{"formula": "TcPt3", "sg": "Pm-3m", "xc": "r2SCAN meta-GGA", "bulk modulus [GPa]": 255}
{"formula": "GdTiO3Cl", "sg": "C2/m", "xc": "r2SCAN meta-GGA", "density [g/cm³]": 5.23, "energy above competing phases [meV/atom]": -16, "cohesive energy [eV/atom]": 6.46}
{"formula": "TiPd7", "sg": "Fm-3m", "xc": "r2SCAN meta-GGA", "share of sunlight that a flat surface absorbs [%]": 31, "plasmonic quality −ε1/ε2 at 633 nm": 0.48, "reflectance at 633 nm [%]": 63, "transmittance of daylight through a film 10 nm thick [%]": 23, "contrast of the reflectance between polarisations at 633 nm [points]": 0, "ratio of the second-greatest to the greatest of the three principal plasma energies": 1}
{"formula": "K2PtAs2", "sg": "Cmcm", "xc": "r²SCAN+rVV10", "density [g/cm³]": 5.15, "energy above competing phases [meV/atom]": 8, "cohesive energy [eV/atom]": 3.41}
{"formula": "SmBi3", "sg": "Pm-3m", "case": "compare: mixture", "xc": "LDA against the same mixture", "energy in LDA above the mixture of its competing phases [meV per atom]": 37}
{"formula": "EuTe", "sg": "P63/mmc", "xc": "r²SCAN+rVV10", "magnetic moment [μB/atom]": 3.50}
{"formula": "BeInGaSe4", "sg": "I-4", "xc": "r2SCAN meta-GGA", "volume [Å³/atom]": 24.1}
{"formula": "Eu2O2Br", "sg": "C2/m", "xc": "GGA-PBE", "largest atomic moment [μB]": 6.30, "magnetisation [T]": 1.43, "size of the spin polarisation at Fermi level [%]": 100, "lead of parallel spins over the best other order [meV per magnetic atom]": 1}
{"formula": "Ta2RuCu", "sg": "P4mm", "xc": "r2SCAN meta-GGA", "density of states within about 0.2 eV of the Fermi level [states/eV per atom]": 0.422, "mean Fermi velocity [10⁵ m/s]": 4.232, "Drude plasma energy (mean over directions) [eV]": 3.808, "Drude plasma energy (in the basal plane) [eV]": 4.110, "Drude plasma energy (along c) [eV]": 3.118, "resistivity times mean free path, ρλ (mean over directions) [10⁻¹⁶ Ω m²]": 16.22}
{"formula": "YGaN2", "sg": "P-4m2", "case": "+1.5% biaxial strain in the (110) plane", "xc": "GGA-PBEsol", "volume [Å³/atom]": 14.6}
{"formula": "Ta5Si3C", "sg": "P63/mcm", "xc": "r2SCAN meta-GGA", "formation energy [eV/atom]": -0.64}
{"formula": "SrNi4Si2", "sg": "I4/mcm", "xc": "r2SCAN meta-GGA", "volume [Å³/atom]": 14.0}
{"formula": "BaY2PdO5", "sg": "P4/mbm", "xc": "r²SCAN+rVV10", "volume [Å³/atom]": 13.7, "observed": "volume 13.78 Å³/atom (diffraction)"}
{"formula": "Rb4UO5", "sg": "I4", "xc": "r2SCAN meta-GGA", "density [g/cm³]": 5.24, "energy above competing phases [meV/atom]": 37, "cohesive energy [eV/atom]": 4.64}
{"formula": "KTl2AuO2", "sg": "Pnnm", "xc": "rev-vdW-DF2", "computed band gap of a free layer [eV]": 1.31}
{"formula": "TaN", "sg": "P63mc", "xc": "GGA-PBEsol", "computed band gap [eV]": 0.00, "observed": "TaN (ε, hexagonal B35): band gap 0 eV (a metal, no gap)"}
{"formula": "900 °C-grown AlSb + 7% AlAs alloy (anion share 0.7, Zn dopant at 10^19 atoms/cm³)", "xc": "HSE (33% exact exchange) with Kumagai-Oba correction", "acceptor level [eV]": 0.0387}
{"formula": "TaFe6Ge6", "sg": "P6/mmm", "xc": "GGA-PBE", "density [g/cm³]": 8.95, "energy above competing phases [meV/atom]": 26, "cohesive energy [eV/atom]": 4.76, "states at Fermi level [per eV per atom]": 0.65}
{"formula": "RaPd2P2", "sg": "P4/nmm", "case": "(111) surface", "xc": "r2SCAN meta-GGA", "surface energy [J/m2]": 0.56}
{"formula": "Be2B2O5", "sg": "I-42m", "xc": "r2SCAN meta-GGA", "density [g/cm³]": 2.27, "cohesive energy [eV/atom]": 6.45}
{"formula": "D022 Pd3Tl", "xc": "r2SCAN meta-GGA", "formation energy [eV/atom]": -0.24}
{"formula": "rhombohedral Bi2Se3", "sg": "R-3m", "xc": "r²SCAN+D3", "computed band gap [eV]": 0.65, "observed": "band gap 0.3 eV (rhombohedral, single crystal)"}
{"formula": "hcp Cd", "sg": "P6_3/mmc", "xc": "r2SCAN meta-GGA", "remark": "doubtful: it relaxed to a cell whose proportions differ from the given one's by over 8%", "resistivity at 300 K [μΩ cm]": 11.6, "observed": "resistivity 6.8 μΩ cm (polycrystal, 273 K, handbook value)"}
{"formula": "MoS2", "case": "atomically thin sheet, strained +1.2% along both in-plane axes", "xc": "HSE06@PBE", "computed smallest direct gap [eV]": 2.000}
{"formula": "CePdBi", "sg": "F-43m", "xc": "r2SCAN meta-GGA", "largest atomic moment [μB]": 0.99, "magnetisation [T]": 0.00, "lead of parallel spins over the best other order [meV per magnetic atom]": -1}
{"formula": "Hf6CoIn", "sg": "P4/mmm", "xc": "r2SCAN meta-GGA", "formation energy [eV/atom]": -0.15}
{"formula": "CaTa2O6", "sg": "Cmc2_1", "xc": "r2SCAN meta-GGA", "formation energy [eV/atom]": -3.25}
{"formula": "ThO", "sg": "Fm-3m", "xc": "GGA-PBE", "density [g/cm³]": 12.44, "cohesive energy [eV/atom]": 7.31, "states at Fermi level [per eV per atom]": 0.43}
{"formula": "cubic BAs", "sg": "F-43m", "case": "at 10 GPa", "xc": "GGA-PBEsol", "computed smallest direct gap [eV]": 3.344, "observed": "BAs (zinc blende, F-43m) at ambient pressure: smallest direct gap 4.12 eV (300 K, spectroscopic ellipsometry)"}
{"formula": "EuZnSi", "sg": "P6_3/mmc", "xc": "r2SCAN meta-GGA", "bulk modulus [GPa]": 60}
{"formula": "TaSbO4", "sg": "Pna2_1", "xc": "r2SCAN meta-GGA", "magnetic moment [μB/atom]": 0.00}
{"formula": "Li2PtSi2", "sg": "R-3m", "xc": "r2SCAN meta-GGA", "volume [Å³/atom]": 12.8}